## RbCd2ScBr8 (space group C2/m, No. 12)
r2SCAN+rVV10 results
me* (DOS): 1.7 m_0
effective density of states in the conduction band at 300 K: 5.7e+19 cm⁻³
CB1–CB2 separation: 0.39 eV
hole effective mass: 4.0 m_0
density of states effective mass of holes: 3.9 m_0
effective density of states for holes at T = 300 K: 2e+20 cm⁻³

## hexagonal zirconium(II) oxide (space group P-62m, No. 189)
DFT-PBEsol results
volume per atom: 13 A^3/atom
experimental value: ZrO (Fm-3m): volume = 12.33 Å³/atom (diffraction)

## TaCr2S6 (space group P-31m)
PBEsol+DMFT results
highest long-lived on-site d-electron moment in the paramagnetic (PM) phase: 2.712 μB
highest instantaneous on-site magnetic moment of the d electrons: 3.046 μB

## amorphous Hf0.4La0.36Zr0.24O1.213N0.404
r2SCAN+rVV10 results
remark: a learned potential made the glass; this method failed its lab check; its conductivities tend to be low
κAF(300 K): 0.745 W/(m·K)
heat diffusivity at 300 K: 0.333 mm²/s

## NaAcPo2 (space group R-3m)
r2SCAN+rVV10 results
calculated smallest same-k valence-to-conduction gap with SOC: 1.62 eV

## Zr2RhPd (space group Amm2, No. 38)
DFT (r2SCAN) results
unscreened Drude plasma frequency ħω_p: 4.12 eV
minimum unscreened plasma energy over polarizations: 3.63 eV
energy of the lowest plasmon mode: 12.15 eV
LSPR quality factor −ε′/ε″ (λ = 633 nm): 0.07
solar absorptance αs (opaque): 43 %
light transmittance τv of a 10 nm layer: 25 %

## Ge2Ta2O8(SO4) (space group Cc, No. 9)
DFT (r2SCAN) results
energy spacing of the two uppermost valence bands: 0.03 eV

## K4NpPu3O12 (space group C2/m, No. 12)
DFT (r2SCAN) results
effective density of states for holes at T = 300 K: 2.5e+20 cm⁻³
E(VB) − E(VB−1) in the spin channel of the valence-band maximum: 0.00 eV
separation of the valence-band edges of the two spin channels: 0.59 eV

## CaPd4ZnSn2 (space group R-3m, No. 166)
DFT (r2SCAN) results
elastic stiffness C11: 176 GPa
elastic stiffness C12: 100 GPa
elastic stiffness C13: 59.9 GPa
elastic stiffness C33: 56.4 GPa
elastic stiffness C44: 29.1 GPa
elastic stiffness C14: -10.0 GPa

## Fe5Ni6Si (space group C2/m, No. 12)
hybrid DFT (HSE06) results
calculated energy band gap: 0.0 eV

## Zr6In2S (space group Fm-3m)
DFT (r2SCAN) results
ΔE_hull: 76 meV per atom
E_coh: 5.25 eV per atom
mass per unit volume: 6.67 g cm⁻³

## Sc4As3S (space group Cmmm), V substituting for Sc (next to 4 As and 2 S), 1 in 16
DFT-PBEsol results
substitution energy: 2.8 eV

## CoNiAgCu (space group Pmm2, No. 25)
PBEsol+DMFT results
highest long-lived on-site d-electron moment in the paramagnetic (PM) phase: 1.459 μB
highest instantaneous on-site magnetic moment of the d electrons: 1.792 μB
QP mass enhancement: 4.696

## Ca8Ga2Si(100) surface (space group C2/m, No. 12), 8.5 Å thick layer
BEEF-vdW results
remark: doubtful: it includes the strain energy of another functional's geometry
surface formation energy: 0.7 J/m²

## Ga3AlAs3Bi (space group R3m)
DFT-PBEsol results
remark: doubtful; metallic, and in good metals electrons carry most of the heat; the lattice part leaves out scattering by electrons, so may be too high
c-axis lattice thermal conductivity at 300 K: 3.899 W/(m·K)

## Ni2RhCu (space group Cm)
DFT (r2SCAN) results
Ni 3d partial density of states at the Fermi level per eV per Ni atom: 0.78
Rh 4d partial density of states at the Fermi level per eV per Rh atom: 0.94
Cu 3d partial density of states at the Fermi level per eV per Cu atom: 0.18

## FrIBr2 (space group R-3m)
hybrid DFT (HSE06) results
calculated energy band gap: 2.8 eV

## Nb5S2 (space group C2/c, No. 15)
DFT (r2SCAN) results
nearest-neighbour Nb–S distance: 2.43 Å

## Ba2ZnO3 (space group C2/c, No. 15), O_{i} center
r2SCAN, against HSE06's band edges results
acceptor CTL w.r.t. VBM: 2.09 eV
ionization energy of the deepest defect level, measured from the nearer band edge: 2.20 eV

## Ta2Ir2GaSb (space group I-42d, No. 122), T/K = 600
DFT (r2SCAN) results
lattice component of thermal conductivity (κl): 9.2 W/(m·K)
lattice thermal conductivity κ_pure of isotopically pure material: 9.3 W/(m·K)
lattice thermal conductivity κL for 100 nm grains: 6.1 W/(m·K)
thermal diffusivity due to phonons: 4.3 mm²/s
CV: 2.16 MJ/(m³ K)
specific-heat-weighted anharmonic phonon linewidth in percent of frequency: 0.59

## RbTlAu2I4 (space group I222)
DFT-PBEsol results
incompressibility: 11 GPa

## K6ZnCdH10 (space group I-42m, No. 121), +2% equibiaxial strain in (001)
DFT-PBEsol results
calculated energy band gap: 3.4 eV

## YRhPt4 (space group Cmmm, No. 65)
DFT (r2SCAN) results
interband part of Im ε(ω) at a photon energy of 0.5 eV: 108
interband part of Im ε(ω) at a photon energy of 0.75 eV: 71
interband part of Im ε(ω) at a photon energy of 1 eV: 62
interband part of Im ε(ω) at a photon energy of 1.25 eV: 38
interband part of Im ε(ω) at a photon energy of 1.5 eV: 32
interband part of Im ε(ω) at a photon energy of 2 eV: 21

## Ca2P2Se6 (space group P21/c, No. 14)
hybrid DFT (HSE06) results
calculated minimum direct band gap: 3.21 eV

## FeIr5 (space group Cmmm)
DFT (r2SCAN) results
electric field gradient Vzz at Fe: 0.27 ×10²¹ V/m²

## amorphous W56Co39Si5
DFT (r2SCAN) results
remark: a learned potential made the glass; some cells are partly ordered
isochoric specific heat capacity from harmonic phonons at 500 K: 0.191 J g⁻¹ K⁻¹
isochoric specific heat capacity from harmonic phonons at 600 K: 0.192 J g⁻¹ K⁻¹

## Sr2AmRuO6 (space group P21/c)
DFT (r2SCAN) results
magnetization M: 0.3 μB/atom

## aragonite-type AmBO3
DFT (r2SCAN) results
average Bader volume per Am atom: 17.1 Å³
average Bader volume per B atom: 1.5 Å³
average Bader volume per O atom: 13.2 Å³

## cubic perovskite RbCaF3(100) deposited on calcium ferrite-type SrIn2O4(001)
r2SCAN+rVV10 results
W_sep: 1.31 J/m²
shortest film–substrate distance: 2.34 Å
interfacial dipole: -1.53 eV

## ullmannite-type IrSbSe
DFT (r2SCAN) results
hole polaron coupling constant (Froehlich alpha): 0.213
stabilisation energy of the hole polaron: 5.4 meV
m* (hole polaron): 0.42 m_0
effective longitudinal optical phonon frequency: 25 meV

## HfZrCSe (space group P-3m1)
DFT (r2SCAN) results
Re εr at 633 nm wavelength: -1.8
absorptive part ε2 of the complex permittivity for 633 nm light: 12

## MnAuF3 (space group P1, No. 1)
r2SCAN+U results
E_f: -2.2 eV per atom